MoSnPtS<sub>6</sub> (space group C2)
functional: GW (G0W0@PBEsol)
calculated energy gap: 0.5 eV

Sr4Ti3O10 (space group I4/mmm), +1.6% biaxial strain in the (110) plane
functional: AM05
calculated energy gap: 1.7 eV
experiment: Sr4Ti3O10 (I4/mmm): band gap 3.39 eV (film, 49.3 nm, in the basal plane, ellipsometry and reflectivity)

rhombohedral WS<sub>2</sub>, at a pressure of 2 GPa
functional: HSEsol
calculated energy gap: 1.4 eV
experiment: WS2 (3R, R3m) at ambient pressure: optical gap 2.07 eV

CaO<sub>2</sub> (space group Cmcm), +3% (001) biaxial strain
functional: HSE06 hybrid DFT
calculated energy gap: 4.4 eV

RhRb<sub>3</sub>O<sub>3</sub> (space group Cmcm)
functional: HSE06 hybrid DFT
calculated energy gap: 2.5 eV

ScMg<sub>4</sub>Sr (space group F-43m)
functional: DFT-LDA
calculated energy gap: 0.0 eV

C<sub>6</sub>H<sub>9</sub>N<sub>3</sub>S<sub>2</sub> (space group P2<sub>1</sub>), +2.4% biaxial strain parallel to (001), zero out-of-plane strain
functional: rVV10
remark: doubtful: the cell isn't fully relaxed
calculated energy gap: 1.8 eV

Ta<sub>3</sub>Hf<sub>2</sub>Cr<sub>3</sub>C<sub>8</sub> (space group P2/m), +3% [001] uniaxial strain
functional: HSE06 hybrid DFT
calculated energy gap: 0.0 eV

RhV<sub>5</sub>Ge<sub>2</sub> (space group P-4m2)
functional: r2SCAN meta-GGA
calculated energy gap: 0.0 eV

austenite (Fe), -0.5% [110] uniaxial strain
functional: r²SCAN+SOC
calculated energy gap: 0.0 eV
experiment: unstrained Fe (gamma, Fm-3m): band gap 0 eV (metallic, no gap)

Fe3N2 (space group I4/mmm), spins alternating (100) planes
functional: PBEsol+SOC
calculated energy gap: 0.0 eV

SrSi<sub>4</sub>O<sub>9</sub> (space group C2)
functional: HSE06 hybrid DFT
calculated energy gap: 6.5 eV

NiSmP (space group P6<sub>3</sub>/mmc)
functional: HSE06 hybrid DFT
remark: 4f levels left out
calculated energy gap: 0.0 eV

BiRbF<sub>6</sub> (space group R-3)
functional: HSE06 hybrid DFT
calculated energy gap: 5.3 eV

SnTa<sub>2</sub>S<sub>4</sub>Se<sub>2</sub> (space group P3m1)
functional: r²SCAN+rVV10
calculated energy gap: 0.0 eV

rhombohedral perovskite NbKO<sub>3</sub>, +0.75% [1-100] uniaxial strain
functional: HSE06 hybrid DFT
remark: doubtful: the cells may differ in a second way, such as a distortion that only some of them made, so their differences needn't come from the stated change
calculated energy gap: 3.6 eV